According to lab measurements, NaNbO3 (R-3, hexagonal axes, Z = 6, time-of-flight powder neutron diffraction) has a unit cell volume of 386.9 Å³.
According to lab measurements, CoHO2 (R-3m, hexagonal axes, 12 atoms per cell, powder XRD) has a unit cell volume of 92.71 Å³.
In the laboratory, HfW2 (Fd-3m, Z = 8, diffraction) shows a unit cell volume of 437.4 Å³.
In the laboratory, UPb3 (AuCu3 type, Pm-3m, 4 atoms per cell) shows a unit cell volume of 110.1 Å³.
In the laboratory, K7Bi2B15PbO30 (R32, hexagonal axes, 165 atoms per cell, 296 K, diffraction) shows a unit cell volume of 2295 Å³.
In the laboratory, MnY3AlS7 (P63, 24 atoms per cell) shows a unit cell volume of 491.1 Å³.
According to lab measurements, Cs2PrO3 (Cmc21, 24 atoms per cell, diffraction) has a unit cell volume of 569.2 Å³.
According to lab measurements, PrH6C3O9 (P-1, Z = 2, 273 K, diffraction) has a unit cell volume of 396.6 Å³.